rhodium silicide (Rh3Si2) [#164], +1% isotropic strain within the (0001) plane | DFT (r2SCAN) | volume: 13.9 Å³ per atom
lithium nickel germanide (Li2NiGe) [#139] | DFT (r2SCAN) | volume: 12.7 Å³ per atom
indium aluminum phosphide (InAlP2) [#156] | DFT (PBEsol) | volume: 22.8 Å³ per atom
Rb3Ta(O2)4 [I-42m] | DFT (r2SCAN) | volume: 16.7 Å³ per atom [experimental value: volume = 16.76 Å³/atom (diffraction)]
DyGa2 [P6/mmm] | DFT (r2SCAN) | volume: 20.6 Å³ per atom [experimental value: volume = 20.70 Å³/atom (diffraction)]
Na2SiOTe2 [#4] | DFT (r2SCAN) | volume: 26.4 Å³ per atom
delta′-NbN [P63/mmc], -2% biaxial strain in the (0001) plane | PET-MAD-S 1.6 (machine-learned potential) | volume: 10.3 Å³ per atom [experimental value: unstrained NbN (P63/mmc): volume = 10.55 Å³/atom (diffraction)]
cesium rubidium telluride (CsRbTe) [#189] | r2SCAN+rVV10 | volume: 47.8 Å³ per atom
rubidium strontium rhenium oxide (RbSr2ReO6) [#2] | DFT (r2SCAN) | volume: 15.3 Å³ per atom
Tb2O2BrCl [P4/nmm] | rev-vdW-DF2 | volume: 18.5 Å³ per atom
B2 CsBr | DFT (PBEsol) | volume: 38.3 Å³ per atom
rocksalt BaSe, [110] axis strained uniaxially by -0.5% | vdW-DF-C09 | volume: 35.3 Å³ per atom [experimental value: unstrained BaSe (Fm-3m): volume = 35.94 Å³/atom (diffraction)]
hexagonal GaN, -2% isotropic strain within the (0001) plane | Tersoff (force field) | volume: 11.1 Å³ per atom [experimental value: unstrained GaN (P63mc): volume = 11.52 Å³/atom (diffraction)]
potassium lithium titanium sulfide (K2Li2TiS4) [#132] | HSEsol | volume: 23.5 Å³ per atom
In2AsN [#115] | DFT (PBEsol) | volume: 21.1 Å³ per atom
potassium vanadium tungsten chloride (KVWCl6) [#143] | r2SCAN+U | volume: 29.4 Å³ per atom
lanthanum aluminum silicide (LaAl2Si2) [#164] | DFT (PBEsol) | volume: 21.2 Å³ per atom
ZnSiN2 [#160] | DFT (PBEsol) | volume: 10.4 Å³ per atom
Mg-Ga compound MgGa2 [#194] | DFT (r2SCAN) | volume: 18.4 Å³ per atom [experimental value: volume = 19.01 Å³/atom (diffraction)]
AlB2-type TiB2 [P6/mmm] | DFT (PBE) | volume: 8.6 Å³ per atom [experimental value: volume = 8.55 Å³/atom (diffraction)]
zincblende ZnSe, at 2 GPa | Stillinger-Weber (force field) | volume: 22.1 Å³ per atom [experimental value: ZnSe (F-43m) at ambient pressure: volume = 22.76 Å³/atom (diffraction)]
La6Mn4P4O7 [R-3m] | DFT (r2SCAN) | volume: 18.2 Å³ per atom
Tl2FeIF4 [#123] | DFT (r2SCAN) | volume: 20.5 Å³ per atom
BeSi2P2 [#141] | DFT (r2SCAN) | volume: 17.4 Å³ per atom